Simulation summary

Formula & Symmetry & Case & Method & Result & experiment \\
\hline
Ag2 Ca1 F8 Zn1 & No. 12 & - & r2SCAN meta-GGA & a-axis lattice constant 7.209 Å; unit cell dimension b 6.888 Å; length of lattice vector c 6.944 Å & - \\
C8H24Br3N4O4Pd & C2 & - & r2SCAN+rVV10 & partial DOS of N 2p states at E$_{F}$ per eV and N atom 0.013; partial DOS of H 1s states at E$_{F}$ per eV and H atom 0.00; partial DOS of Pd 4d states at E$_{F}$ per eV and Pd atom 0.16; partial DOS of C 2p states at E$_{F}$ per eV and C atom 0.001; partial DOS of O 2p states at E$_{F}$ per eV and O atom 0.00; partial DOS of Br 4p states at E$_{F}$ per eV and Br atom 0.050 & - \\
Ni9 Sn2 Ti1 & No. 123 & - & r2SCAN meta-GGA & imaginary dielectric function ε$_{2}$ (interband only) at 3 eV 14; imaginary dielectric function ε$_{2}$ (interband only) at 5 eV 6.8 & - \\
Al1 Ga1 Po1 Te4 & No. 82 & - & DFT (PBEsol) & lowest Γ-point phonon frequency excluding acoustic modes (imaginary reported as negative) 62.22 cm⁻¹; relative permittivity ε$_{r}$ (electronic contribution, averaged over directions) 14.55; directionally averaged long-wavelength refractive index 3.814 & - \\
Ag1 Al3 Sc4 & No. 139 & - & r2SCAN meta-GGA & density of states at the Fermi level 0.60 per eV per atom & - \\
WP2 & Cmc21 & -1% biaxial strain in the (100) plane & HSE06 hybrid DFT & calculated band-gap energy 0.00 eV & unstrained WP2 (Cmc21): band gap = 0 eV (a metal, no gap) \\
Ca3Rh4Al12 & P63/mmc & (10-11) surface, ending in Al over Al and 2 Ca and, on the other side, ending in 4 Al over 2 Al & r2SCAN meta-GGA & mean specific surface energy 1.49 J/m2; tensile surface stress averaged over both faces and all in-plane directions 1.8 N/m & - \\
Ag2 O4 Pb1 Si1 & No. 82 & - & rMGGAC & calculated minimum vertical band gap 2.004 eV & - \\
inverse spinel NiAl$_{2}$O$_{4}$ & No. 74 & - & HSE06 hybrid DFT & highest Ni on-site moment magnitude within atom-centered spheres 1.69 μ_B & - \\
Cs2 I6 Sn1 & No. 225 & - & vdW-DF3-opt2 & mean atomic volume 42.9 Å³/atom & volume = 43.67 Å³/atom (293 K, diffraction) \\
In1 La2 Sc1 & No. 123 & - & r2SCAN meta-GGA & volume-specific absorption cross-section σ$_{abs}$/V of a small sphere in H₂O (400–700 nm) 18 μm²/μm³; volume-specific absorption cross-section σ$_{abs}$/V of a small sphere in H₂O (700–1350 nm) 3.9 μm²/μm³ & - \\
ordered Y$_{2}$BiAs$_{0.5}$P$_{0.5}$ & No. 10 & - & r2SCAN+rVV10 & real part of the dielectric constant at a wavelength of 633 nm 7.0; imaginary relative permittivity (2nk) at 633 nm 9.4 & - \\